Compound & Symmetry & System & lab value & Theory & Remark & Magnetic moment per atom [μB/atom] \\
\hline
Ba3Lu4O9 & R3 & - & - & HSE06 & - & 0.00 \\
Be3SiTi2 & Pmna & - & - & r²SCAN & - & 0.00 \\
TaMoCo6 & P-6m2 & on the lattice of TaMoRh6 & - & AM05 & doubtful & 0.43 \\
TiCoGe & P63/mmc & on the lattice of MnCoGe & - & WC & - & 0.00 \\
Hg12Mg3Se16V & R3m & - & - & r2SCAN+rVV10 & the magnetic order is undecided & 0.00 \\
STeV & P2/m & spins alternating (010) planes & - & r2SCAN+D3(BJ) & - & 0.02 \\
Cu2O6SiSn & Pmm2 & +0.75% shear strain between [100] and [010] & - & N12 & not the ground state & 0.20 \\
BrF6Np2 & C2/m & - & - & r2SCAN+U & - & 0.78 \\
Ag2BaMnO8V2 & P-3 & - & - & r2SCAN+U & the magnetic order is undecided & 0.36 \\
Fe5Co6Ga & Cmmm & +0.75% shear strain between [001] and [010] & - & WC & - & 1.91 \\
Ag3B3Hf2 & Imm2 & - & - & r²SCAN & - & 0.00 \\
F2Fe2O & C2/c & - & - & r2SCAN+U & - & 0.00 \\
D022 Pt3V & - & - & saturation moment per atom 0.025 μB (4.2 K, high-field magnetization to 150 kOe) & r2SCAN+SOC & - & 0.27 \\
AuIn31Se32Te16 & Cm & - & - & r2SCAN+rVV10 & - & 0.00 \\
Ge6Sr7 & Pnma & - & - & r²SCAN & - & 0.05 \\
FeIr4Rh15 & P4/mmm & - & - & r²SCAN & - & 0.00 \\
W8Fe & I4/mmm & - & - & r²SCAN & - & 0.00 \\
B3Ba3ClO9Pb2 & C2221 & - & - & r2SCAN+rVV10 & - & 0.00 \\
O7Ru2Ti & P42/mnm & - & - & r2SCAN+rVV10 & - & 0.00 \\
CoNb2O6 & P42/mnm & - & - & HSE06 & - & 0.00 \\
Mo2NbSe6Te2V & Imm2 & - & - & TASK & - & 0.17 \\
O3Ta2 & R-3 & - & - & r2SCAN+rVV10 & - & 0.00 \\
Co2PdAl3 & P4/mmm & - & - & r²SCAN & - & 0.00 \\
Co3Si & Fm-3m & - & - & TASK & - & 1.18 \\